Calculated properties

We ran r²SCAN on (O2)Zn2F5 (Cmmm) and found that its DOS at EF is 0.39 per eV per atom. We ran r2SCAN+U on Ni2Mo3O8 (P63mc) and found that its shear modulus is 62.0 GPa, its elastic modulus (E) is 168 GPa, its ν is 0.35, its crystallographic density Dx is 6.23 g/cc, its hydrostatic bulk modulus is 188 GPa and its universal anisotropic index is 2.4. When CrTcO4Cl (P-1) is calculated with r2SCAN+U, the shortest Tc–O bond length is 1.75 Å, the shortest Cr–O bond length is 1.94 Å and the shortest Cr–Cl bond length is 2.35 Å. When Li4BeCl6 (Cc) is calculated with r²SCAN, the Cl 3p electron count per atom (filled states) is 5.6 and the occupied Cl 3p band center relative to the valence band maximum is -1.22 eV. When I-42d CdSnAs2(110) on P213 FeSi(110) is calculated with r2SCAN+rVV10 with HSE06 band edges, the VBO (CdSnAs2 − FeSi) is -0.01 eV and the CBO (CdSnAs2 − FeSi) is -1.27 eV. When Zr4Ni2N (Fd-3m) is calculated with r²SCAN, the shear modulus is 75 GPa and the elastic modulus (E) is 193 GPa. We ran r²SCAN on Y2Ni3AlSi4 (P-4m2) and found that its Bader partial charge averaged over Y sites is 1.70 e, its Bader partial charge averaged over Ni sites is -0.91 e, its Bader partial charge averaged over Al sites is 1.85 e and its Bader partial charge averaged over Si sites is -0.63 e. When Zr3Pt2NiSi3 (zirconium platinum nickel silicide) (Imm2) (lattice fixed to that of Ti3Pt2NiSi3) is calculated with PBEsol, the hole effective mass mh* harmonically averaged over directions is 1.225 m₀. When La2Au4InGe3 (P-4m2) is calculated with r²SCAN, the width of the photon-energy range with hyperbolic dispersion is 0.00 eV and the average imaginary part of the interband relative permittivity (800–2500 nm) is 27. When Nd2AuP2O (C2/m) is calculated with HSE06 (remark: 4f levels left out), the calculated E_gap is 0.00 eV. When NaAgCu2O4 (sodium silver copper oxide) (P-1) is calculated with r2SCAN+U, the crystallographic density Dx is 5.80 g/cc and the electronic DOS g(EF) is 0.127 per eV per atom. We ran r²SCAN on the (110) facet of CaGa2O4 (calcium gallium oxide) (Pna2_1) (outermost layer a half layer of O, subsurface 2 O and Ga, from the bulk band edges) and found that its surface electron affinity χ is 3.24 eV. When Cu4SnGeS2Te4 (Pmn2_1) (2/2 superlattice) is calculated with PET-OMat-S (machine-learned potential), the E_f is -0.17 eV atom⁻¹. We ran r²SCAN on Fe2AlSi (iron aluminum silicide) (P4/mmm) and found that its product of resistivity and electron mean free path along the least favourable axis is 8.62 ×10⁻¹⁶ Ω m² and its transport spin polarisation is -14 %. When BaNi2Si2 (barium nickel silicide) (I4/mmm) is calculated with r²SCAN, the reflectance (λ = 450 nm) is 35 %, the reflectance (λ = 550 nm) is 43 %, the reflectance (λ = 633 nm) is 61 % and the reflectance (λ = 650 nm) is 63 %. We ran r²SCAN on CdO (F-43m) and found that its V/N is 16.3 Å³ per atom. Experimentally, CdO (Fm-3m) has a volume of 12.95 Å³/atom (diffraction).